compound  symmetry  theory  f-ion oxidation state (Hubbard-I)  VB → f electron transfer energy in the Hubbard-I limit [eV]
Sm$_{2}$Co$_{2}$Ga  #71  the Hubbard-I limit (on PBEsol, with multiplets scaled to measurement)  3  1.42
Tm2BeB3C2  Pmc21  the Hubbard-I limit (on PBEsol, with multiplets scaled to measurement)  3  2.6